DFT results

formula & symmetry & case & functional & result & expt. \\
\hline
Ga$_{2}$Co$_{3}$Y & Cmmm & - & r2SCAN & ρλ along the worst axis 44.8 ×10⁻¹⁶ Ω m² & - \\
La2InFeO6 & R-3 & on the lattice of La2GaFeO6 & r2SCAN & total magnetic moment per atom 0.50 Bohr magnetons per atom & - \\
Ti8PtAg3 & P4/mmm & - & r2SCAN & Ti 3d orbital occupancy per atom 2.9; occupied Ti 3d band center relative to the Fermi level -1.44 eV; Pt 5d orbital occupancy per atom 8.9; occupied Pt 5d band center relative to the Fermi level -4.36 eV; Ag 4d orbital occupancy per atom 9.7; occupied Ag 4d band center relative to the Fermi level -5.42 eV & - \\
InTa$_{2}$ & I4/mmm & - & AM05 & calculated band-gap energy 0.00 eV & - \\
CrMnMg$_{30}$O$_{32}$ & P4/mmm & - & HSE06 & calculated band-gap energy 2.72 eV & - \\
ε-SnAg$_{3}$ & Pmmn & - & r2SCAN & elastic stiffness constant C$_{11}$ 131 GPa; elastic stiffness constant C$_{12}$ 73.7 GPa; elastic stiffness constant C$_{13}$ 72.6 GPa; elastic stiffness constant C$_{22}$ 124 GPa; elastic stiffness constant C$_{23}$ 71.2 GPa; elastic stiffness constant C$_{33}$ 118 GPa & - \\
Cu$_{3}$Ni & I4/mmm & - & r2SCAN & electrical resistivity along the a axis at room temperature 2.6 uOhm cm; ρ (I ∥ c) at room temperature 2.1 uOhm cm & Cu0.75Ni0.25 (alloy, Fm-3m): resistivity = 30.6 μΩ cm (polycrystal, 293 K, annealed, nominal composition) \\
Al$_{6}$GaAu$_{2}$ & Immm & - & r2SCAN & Bader volume averaged over Au sites 39.3 Å3; Bader volume averaged over Ga sites 31.4 Å3; Bader volume averaged over Al sites 8.8 Å3 & - \\
Tl2Ba2CaCu2O8 & I4/mmm & - & r2SCAN & density of states at the Fermi level with spin-orbit coupling 0.09 per eV per atom & - \\
Y8Ge5Sb & I-4 & - & r2SCAN & ρλ along the worst axis 58.7 ×10⁻¹⁶ Ω m²; degree of spin polarization of the current 63 % & - \\
NaInO$_{2}$ (sodium indate) & R$\bar{3}$m & structure from r2SCAN relaxation & CAM-B3LYP & calculated band-gap energy 6.58 eV & band gap = 3.85 eV (powder, diffuse reflectance) \\
GaZn$_{6}$Mg$_{12}$ & R$\bar{3}$ & - & r2SCAN & formation energy from the elements -0.02 eV atom⁻¹ & - \\